According to DFT-r2SCAN, chalcopyrite magnesium silicon nitride (MgSiN2) has a lowest optical phonon at the zone centre (negative if imaginary) of 304.4 cm⁻¹, a mean linear thermal expansion coefficient at 300 K of 3.107 10⁻⁶/K, a mean Grüneisen parameter at 300 K of 0.743, a heat capacity at constant pressure at 300 K of 60.36 J/(mol K) and an entropy at 298.15 K of 43.08 J/(mol K). As measured, MgSiN2 (Pna21) has a linear thermal expansion coefficient of 3.82 10⁻⁶/K (polycrystal, 300 K) and a heat capacity of 61.72 J/(mol K) (polycrystal, 300 K, adiabatic calorimetry). At the DFT-r2SCAN level, Zr4Ta3 in P6/mmm shows an energy above hull of 118 meV/atom, a cohesive energy of 6.55 eV/atom, a states at Fermi level of 1.29 per eV per atom, an unenhanced Sommerfeld coefficient of 21.28 mJ/(mol K²), a density of 10.26 g/cm³ and a formation energy with spin-orbit coupling of 0.111 eV/atom. At the DFT-r2SCAN level, MgMn$_2$S$_4$ in P2/m, #10 shows an isochoric heat capacity (50 K) of 34.3 J/(mol K), an isochoric heat capacity (100 K) of 85.4 J/(mol K), an isochoric heat capacity (200 K) of 139.3 J/(mol K), an isochoric heat capacity (298 K) of 156.8 J/(mol K), an isochoric heat capacity (600 K) of 170.1 J/(mol K) and an isochoric heat capacity (1000 K) of 172.9 J/(mol K). According to r2SCAN+rVV10, 1T-SiTe2 in P-3m1 has a vibrational entropy (50 K) of 18.9 J/(mol K), a vibrational entropy (100 K) of 47.4 J/(mol K), a vibrational entropy (200 K) of 89.4 J/(mol K), a vibrational entropy (298 K) of 117.0 J/(mol K), a vibrational entropy (600 K) of 168.0 J/(mol K) and a vibrational entropy (1000 K) of 205.8 J/(mol K). At the DFT-r2SCAN level, Ca$_3$Cu$_3$Ga$_8$ in Immm, #71 shows an energy above hull of 20 meV/atom, a cohesive energy of 3.32 eV/atom, a states at Fermi level of 0.25 per eV per atom, an unenhanced Sommerfeld coefficient of 8.3 mJ/(mol K²) and a density of 5.79 g/cm³. According to DFT-r2SCAN, Zr$_4$ZnGa in I422, #97 has an energy above hull of 17 meV/atom, a cohesive energy of 4.87 eV/atom, a states at Fermi level of 0.67 per eV per atom, an unenhanced Sommerfeld coefficient of 9.54 mJ/(mol K²) and a density of 6.87 g/cm³. At the PBEsol+DMFT level, Ti$_2$MoS$_4$Se$_2$ in P-6m2, #187 shows an electronic heat capacity coefficient γ of 3.897 mJ/(mol K²). At the DFT-r2SCAN level, Sc2Ta4Al3C3 in C2/c shows an energy above hull of 0.0 meV/atom, a cohesive energy of 6.79 eV/atom, a states at Fermi level of 0.56 per eV per atom, an unenhanced Sommerfeld coefficient of 15.7 mJ/(mol K²), a density of 8.49 g/cm³ and a formation energy with spin-orbit coupling of -0.670 eV/atom. According to r2SCAN, harmonic, Sr$_2$Au$_2$Sn in Immm, #71 has a vibrational entropy at 298 K by r2SCAN of 247.5 J/(mol K), a highest phonon at Γ without the LO shift by r2SCAN of 136 cm⁻¹, a most imaginary phonon (negative, or 0 if there is none) by r2SCAN of 0 cm⁻¹, a lowest optical phonon at Γ (negative if imaginary) by r2SCAN of 54 cm⁻¹, a mean phonon frequency by r2SCAN of 84 cm⁻¹ and a zero-point energy by r2SCAN of 15.6 meV per atom. At the DFT-r2SCAN level, Co4RhPt3 in C2/m shows an energy above hull of 63 meV/atom, a cohesive energy of 5.23 eV/atom, a states at Fermi level of 0.68 per eV per atom, an unenhanced Sommerfeld coefficient of 12.88 mJ/(mol K²), a density of 14.57 g/cm³ and a formation energy with spin-orbit coupling of -0.047 eV/atom. According to DFT-r2SCAN, Fe$_{39}$Co$_{31}$Ta$_{10}$B$_{20}$ glass (remark: a learned potential made the glass) has a vibrational entropy at 300 K of 3.13 k_B per atom and a zero-point energy of 47.8 meV/atom. According to PBEsol+DMFT, La$_2$Cu$_2$O$_5$(100) in Pbam, #55 (8.1 Å film) has an electronic heat capacity coefficient γ of 6.300 mJ/(mol K²). According to r2SCAN, quasi-harmonic to first order, at constant pressure, with the electrons' part, if any, PaNiC$_2$ in P4/nmm, #129 has a heat capacity at constant pressure at 300 K by r2SCAN of 80.4 J/(mol K). According to DFT-r2SCAN, A15 V3Ga in Pm-3n has a vibrational entropy (50 K) of 5.2 J/(mol K), a vibrational entropy (100 K) of 28.0 J/(mol K), a vibrational entropy (200 K) of 76.4 J/(mol K), a vibrational entropy (298 K) of 111.6 J/(mol K), a vibrational entropy (600 K) of 178.4 J/(mol K) and a vibrational entropy (1000 K) of 228.8 J/(mol K). At the DFT-r2SCAN level, ZrCoSi in Pnma, #62 shows a vibrational entropy (50 K) of 3.6 J/(mol K), a vibrational entropy (100 K) of 18.9 J/(mol K), a vibrational entropy (200 K) of 51.6 J/(mol K), a vibrational entropy (298 K) of 76.8 J/(mol K), a vibrational entropy (600 K) of 126.0 J/(mol K) and a vibrational entropy (1000 K) of 163.5 J/(mol K). According to PBEsol+DMFT, HfTi$_2$Al$_4$ in I4/mmm, #139 has an electronic heat capacity coefficient γ of 14.084 mJ/(mol K²). According to DFT-r2SCAN, NbRu6Ga5 in Cmmm has an energy above hull of 0.0 meV/atom, a cohesive energy of 5.30 eV/atom, a states at Fermi level of 0.66 per eV per atom, an unenhanced Sommerfeld coefficient of 18.7 mJ/(mol K²) and a density of 10.48 g/cm³. At the DFT-r2SCAN level, Ni$_{21}$InB$_{20}$ in Pm-3m, #221 shows an energy above hull of 5 meV/atom, a cohesive energy of 5.57 eV/atom, a states at Fermi level of 0.40 per eV per atom, an unenhanced Sommerfeld coefficient of 39.5 mJ/(mol K²) and a density of 7.21 g/cm³. According to r2SCAN, harmonic, Zr$_2$Ag$_5$B$_2$ in P-3m1, #164 (element: Ag) has a ratio of the lowest phonon gap's upper edge to its lower (1 if there is no gap) by r2SCAN of 1.92, a zero-point energy by r2SCAN of 43.6 meV per atom, a vibrational entropy at 298 K by r2SCAN of 310.5 J/(mol K), a mean frequency of Ag's vibrations by r2SCAN of 88 cm⁻¹, a mean force constant of Ag by r2SCAN of 57 N/m and a root-mean-square displacement of Ag along one axis at 0 K by r2SCAN of 0.0463 Å. According to r2SCAN+rVV10, amorphous Hf48Ti22La20Ba10 oxide (remark: a learned potential made the glass) has a vibrational entropy at 300 K of 2.63 k_B per atom and a zero-point energy of 64.0 meV/atom. According to DFT-r2SCAN, Y2Se2S in Cmcm has a vibrational entropy (50 K) of 19.5 J/(mol K), a vibrational entropy (100 K) of 62.5 J/(mol K), a vibrational entropy (200 K) of 130.5 J/(mol K), a vibrational entropy (298 K) of 176.5 J/(mol K), a vibrational entropy (600 K) of 261.0 J/(mol K) and a vibrational entropy (1000 K) of 324.5 J/(mol K). At the DFT-r2SCAN level, Ca$_3$Zn$_2$In$_3$ in Cmcm, #63 shows an energy above hull of 27 meV/atom, a cohesive energy of 2.52 eV/atom, a states at Fermi level of 0.54 per eV per atom, an unenhanced Sommerfeld coefficient of 10.16 mJ/(mol K²) and a density of 4.84 g/cm³. At the a learned potential, harmonic, at constant volume, without any electrons' part, on a structure that the potential relaxed and DFT didn't level, TaW$_2$B$_4$ in Immm, #71 shows a harmonic heat capacity at 298 K by a learned potential of 123.9 J/(mol K). According to DFT-r2SCAN, La$_8$ZnSi$_2$ in C2/m, #12 has an energy above hull of 53 meV/atom, a cohesive energy of 4.18 eV/atom, a states at Fermi level of 1.00 per eV per atom, an unenhanced Sommerfeld coefficient of 25.9 mJ/(mol K²) and a density of 6.21 g/cm³. At the r2SCAN+rVV10 level, gold(II) sulfate (AuSO4) in P-1, #2 shows an isochoric heat capacity (50 K) of 27.6 J/(mol K), an isochoric heat capacity (100 K) of 49.2 J/(mol K), an isochoric heat capacity (200 K) of 78.6 J/(mol K), an isochoric heat capacity (298 K) of 99.0 J/(mol K), an isochoric heat capacity (600 K) of 129.6 J/(mol K) and an isochoric heat capacity (1000 K) of 141.0 J/(mol K). According to PBEsol+DMFT, hcp elemental iron (Fe) (+1% uniaxial strain along [1-100]) has an electronic heat capacity coefficient γ of 4.318 mJ/(mol K²). As measured, unstrained Fe (α, Im-3m) has a Sommerfeld coefficient of 5.02 mJ/(mol K²) (low temperature). According to DFT-r2SCAN, Rh$_5$Cu in Cm, #8 has an energy above hull of 65 meV/atom, a cohesive energy of 5.12 eV/atom, a states at Fermi level of 1.40 per eV per atom, an unenhanced Sommerfeld coefficient of 19.74 mJ/(mol K²) and a density of 11.84 g/cm³. According to DFT-r2SCAN, yttrium disulfide (YS2) in C2/m, #12 has an isochoric heat capacity (50 K) of 14.1 J/(mol K), an isochoric heat capacity (100 K) of 38.7 J/(mol K), an isochoric heat capacity (200 K) of 60.9 J/(mol K), an isochoric heat capacity (298 K) of 67.8 J/(mol K), an isochoric heat capacity (600 K) of 72.9 J/(mol K) and an isochoric heat capacity (1000 K) of 74.1 J/(mol K). According to DFT-r2SCAN, PdNb4Se8 in P63/mmc has an energy above hull of 0.0 meV/atom, a cohesive energy of 4.79 eV/atom, a states at Fermi level of 0.66 per eV per atom, an unenhanced Sommerfeld coefficient of 20.3 mJ/(mol K²) and a density of 6.74 g/cm³. At the DFT-r2SCAN level, ZrTa$_5$ in Cmmm, #65 shows an energy above hull of 107 meV/atom, a cohesive energy of 7.48 eV/atom, a states at Fermi level of 1.46 per eV per atom, an unenhanced Sommerfeld coefficient of 20.70 mJ/(mol K²), a density of 14.71 g/cm³ and a formation energy with spin-orbit coupling of 0.096 eV/atom. According to PBEsol+DMFT, a thin film exposing the (0001) face of TaNb$_2$Co$_9$ (about 12 Å thick (on the ordered crystal's own axes)) has an electronic heat capacity coefficient γ of 73.21 mJ/(mol K²). According to DFT-r2SCAN, Ti3TlN in Pm-3m has an energy above hull of 37 meV/atom, a cohesive energy of 5.05 eV/atom, a states at Fermi level of 0.43 per eV per atom, an unenhanced Sommerfeld coefficient of 5.05 mJ/(mol K²), a density of 8.07 g/cm³ and a formation energy with spin-orbit coupling of -0.890 eV/atom.